{"compound": "AlB2-type TiB2", "space_group": "P6/mmm", "method": "MS2", "density of states within about 0.4 eV of the Fermi level [states/eV per atom]": 0.133}
{"compound": "orthorhombic SiS2", "method": "r2SCAN", "density [g/cm³]": 1.92, "energy above competing phases [meV/atom]": -440, "cohesive energy [eV/atom]": 4.28, "experiment": "density 2.02 g/cm³ (orthorhombic), cohesive energy 4.21 eV per atom (heats of formation)"}
{"compound": "tetragonal RbGdTe4", "space_group": "P4/nbm", "method": "PBE", "density [g/cm³]": 5.66, "energy above competing phases [meV/atom]": -4, "cohesive energy [eV/atom]": 3.31}
{"compound": "rutile GeO2", "space_group": "P42/mnm", "system": "+1% biaxial strain in the (001) plane", "method": "optB86b-vdW", "energy relative to the unstrained cell [meV/atom]": 1.815, "mean in-plane stress, positive in tension [GPa]": 3.376}
{"compound": "tetragonal Hf2NbCN2", "space_group": "I4mm", "method": "LDA", "density of states within about 0.2 eV of the Fermi level [states/eV per atom]": 0.292}
{"compound": "defect chalcopyrite CdIn2Te4", "space_group": "I-4", "method": "PET-OMAD-S (machine-learned potential)", "elastic constant C44 [GPa]": 19.52, "Poisson's ratio (Hill average)": 0.267, "longitudinal speed of sound in a polycrystal [km/s]": 2.703, "transverse speed of sound in a polycrystal [km/s]": 1.523, "elastic Debye temperature [K]": 155.1}
{"compound": "trigonal CaAl2C2", "space_group": "P-3m1", "method": "r2SCAN", "energy of formation [eV per atom]": -0.4}
{"compound": "cubic NaInPb6", "space_group": "Fm-3m", "method": "r2SCAN", "volume [Å³ per atom]": 30}
{"compound": "InAs", "method": "PBEsol", "remark": "doubtful: the k-mesh, or the interpolation on it, may be too coarse", "shear modulus (Hill average) [GPa]": 18.68, "Young's modulus (Hill average) [GPa]": 50.43, "elastic constant C11 [GPa]": 73.82, "elastic constant C12 [GPa]": 46.82, "elastic constant C44 [GPa]": 23.23, "Poisson's ratio (Hill average)": 0.349, "experiment": "shear modulus 28 GPa, Young's modulus 74 GPa, C11 83.3 GPa (cubic, 298 K), C12 45.3 GPa, C44 39.5 GPa (293 K), Poisson's ratio 0.3"}
{"compound": "rhombohedral Mn2Pd4BiSb", "space_group": "R-3m", "method": "PBE", "density [g/cm³]": 10.23, "energy above competing phases [meV/atom]": 104, "cohesive energy [eV/atom]": 3.71, "states at Fermi level [per eV per atom]": 0.41}
{"compound": "tetragonal Sr2AcGa2N3", "space_group": "I4/mmm", "method": "r2SCAN", "net moment [μB per atom]": 0.0}
{"compound": "rhombohedral ScMgMnCo3", "space_group": "R3m", "method": "r2SCAN", "largest atomic moment [μB]": 3.33, "magnetisation [T]": 0.99, "size of the spin polarisation at Fermi level [%]": 43, "lead of parallel spins over the best other order [meV per magnetic atom]": 75}